Computed values

DFT (r2SCAN) gives the (131) surface of ZrGaGe (Cmcm) an E_surf of 1.37 J/m2.
PBEsol+D3(BJ) gives Br substituting for Se (site 2 of 6) in Rb2Si2Se5 (C2/c) (1 in 20) a total magnetic moment per cell of 1 Bohr magnetons and a maximum local spin moment of 0.204 Bohr magnetons.
DFT (PBEsol) predicts that BeCdZn2S4 (R3m) ((0001)-plane biaxial strain: +3%, cell clamped out of plane) has a lowest Γ-point phonon frequency excluding acoustic modes (imaginary reported as negative) of 46.48 cm-1, an average electronic part of the relative permittivity of 5.992, a long-wavelength index of refraction (isotropic average) of 2.448 and a birefringence (ne − no) of 0.015.
DFT (r2SCAN) predicts that WC-type VN (P-6m2) has a plasma energy ħω_p of 1.6 eV, a root-mean-square Fermi velocity of 0.30 ×10⁶ m/s, a N_↑(EF) + N_↓(EF) of 0.09 per eV per atom, a λep of 0.05, a λtr of 0.07 and a median phonon energy weighted by α_tr²F(ω)/ω of 64 meV. Experimentally, VN (Fm-3m) has a plasma energy of 6.4 eV (film, 300 nm, spectroscopic ellipsometry) and an electron–phonon coupling constant of 0.54 (by McMillan's formula, Coulomb parameter 0.11).